First-principles data

Formula & Space group & System & Functional & Remark & Result & measured \\
\hline
PdRhTe$_{4}$ & P2/m, monoclinic & - & r2SCAN+rVV10 & - & C$_{11}$ 69.3 GPa; C$_{12}$ 35.2 GPa; C$_{13}$ 39.6 GPa; C$_{22}$ 128 GPa; C$_{23}$ 47.9 GPa; C$_{33}$ 137 GPa & - \\
Pt4AlGa3Ge4 & P-43m & +1% uniaxial strain along [001] & r2SCAN meta-GGA & - & D$_{calc}$ 10.26 g/cm^3; average nearest-neighbor distance ⟨d$_{NN}$⟩ 2.569 Å; shortest Al nearest-neighbour distance 2.546 Å; maximum distance from Al to its first-shell neighbors 2.546 Å; average strain perpendicular to the loading direction -0.440 % & - \\
La$_{6}$Ru$_{2}$Pd & C2/m, monoclinic & - & r2SCAN meta-GGA & - & formation energy from the elements -0.4 eV atom⁻¹ & - \\
TmCd$_{2}$ & P6/mmm, hexagonal & - & r2SCAN meta-GGA & - & average Bader charge of Tm 1.43 e; average Bader charge of Cd -0.71 e & - \\
ordered Cd$_{0.5}$Zn$_{0.5}$Te & P3m1, trigonal & - & r2SCAN meta-GGA & signs depend on the cell's orientation & second-harmonic generation coefficient d33 78.2 pm/V; second-harmonic generation coefficient d31 -22.6 pm/V; second-harmonic generation coefficient d22 -3.62 pm/V & - \\
YPd$_{2}$Sn & Fm-3m, cubic & - & r2SCAN meta-GGA & - & bare plasma frequency ω$_{pl}$ 4.65 eV; RMS Fermi velocity 5.94 ×10⁵ m/s; resistivity–mean free path product (ρλ) 14.2 ×10⁻¹⁶ Ω m² & - \\
HfCuIn & P6$_{3}$mc, hexagonal & - & PET-OMat-S (machine-learned potential) & - & Hill-averaged shear modulus G$_{H}$ 55.18 GPa; Young's modulus (Voigt–Reuss–Hill average) 140.7 GPa; elastic stiffness c11 182.5 GPa; elastic stiffness c12 72.53 GPa; elastic stiffness c13 75.95 GPa; elastic stiffness c33 131.7 GPa & - \\
Sc4TiN5 & I4/mmm & - & r2SCAN meta-GGA & - & intensity reflection coefficient at 450 nm 30 %; intensity reflection coefficient at 550 nm 28 %; intensity reflection coefficient at 633 nm 20 %; intensity reflection coefficient at 650 nm 19 % & - \\
2H β-GaSe & - & at p = 1 GPa & evGW@r2SCAN & - & calculated smallest direct gap 2.465 eV & GaSe (P63/mmc) at ambient pressure: smallest direct gap 1.97 eV (powder, diffuse reflectance) \\
Mg$_{6}$Zn$_{2}$N & Fm-3m, cubic & - & r2SCAN meta-GGA & - & D$_{calc}$ 3.087 g/cm^3; average nearest-neighbor distance ⟨d$_{NN}$⟩ 2.312 Å; a 8.551 Å; Mg-site bond distance averaged over the first neighbor shell 2.109 Å & - \\
Ru$_{2}$Pt & P-62m, hexagonal & lattice fixed to that of Ru$_{2}$Ni & r2SCAN meta-GGA & - & electrical resistivity at 300 K 15 micro-ohm cm & - \\
Y4MgAg2Zn & R-3m & - & r2SCAN meta-GGA & - & G 24.0 GPa; E 63.6 GPa; Poisson ratio 0.33; D$_{calc}$ 5.61 g/cm^3; bulk modulus 61.2 GPa; Ranganathan–Ostoja-Starzewski anisotropy index 0.45 & - \\
KAg$_{2}$IBr$_{8}$ & P-1, triclinic & - & r2SCAN+rVV10 & - & electric field gradient V$_{zz}$ at K 2.38 ×10²¹ V/m²; EFG asymmetry parameter η at the K site 0.09; K NQCC (absolute value) 3.46 MHz; frequency of the uppermost K NQR line 1.73 MHz; electric field gradient V$_{zz}$ at Ag 4.18 ×10²¹ V/m²; EFG asymmetry parameter η at the Ag site 0.72 & - \\
K2NdErTe4 & P2/m & - & r2SCAN+rVV10 shifted to the HSE06 gap & - & zero-frequency electronic refractive index 2.51; high-frequency dielectric constant ε$_{∞}$ 6.31; n at 589 nm 2.84; optical birefringence (λ → ∞) 0.186; refractive-index anisotropy at 589 nm 0.348; photon energy hν at the 1 per micron onset of direct absorption 2.64 eV & - \\
Ba4Bi2S & I4/mmm & - & r2SCAN+rVV10 & - & number of electrons in occupied 5p states per Ba atom 6.0; Ba 5p-band center vs. VBM (occupied states) -13.87 eV; number of electrons in occupied 6s states per Bi atom 1.9; Bi 6s-band center vs. VBM (occupied states) -9.41 eV; number of electrons in occupied 6p states per Bi atom 4.9; Bi 6p-band center vs. VBM (occupied states) -0.90 eV & - \\
La$_{2}$Ni$_{4}$BiAs$_{3}$ & P-4m2, tetragonal & - & r2SCAN meta-GGA & - & As-4p N(E$_{F}$) per eV per As atom 0.30 & - \\